Crystal  Symmetry  Case  Functional  Cell volume per atom [Å³ per atom]  lab value
silver indium ditelluride (AgInTe2)  R-3m  -  DFT (PBEsol)  26.0  AgInTe2 (I-42d): volume = 33.02 Å³/atom (diffraction)
TiHf2Se3S3  P1  at 4.5 GPa  PET-OMAD-S+D3(BJ) (machine-learned potential)  18.8  -
BaSr  P21/m  -  DFT (r2SCAN)  61.0  -
Sr3AlO  Pm-3m  -  LAK  28.0  -
ordered BiSe1.5S0.5  Cm  -  HSE06+D3  27.0  -
vanadium trifluoride oxide (VOF3)  Cm  -  r²SCAN+rVV10  12.1  VOF3 (P21/c): volume = 13.02 Å³/atom (183 K, diffraction)
PtIr3La2As4  P-4m2  -  DFT (r2SCAN)  19.0  -
Sc2CAs  P6_3/mmc  -  DFT (PBEsol)  15.8  -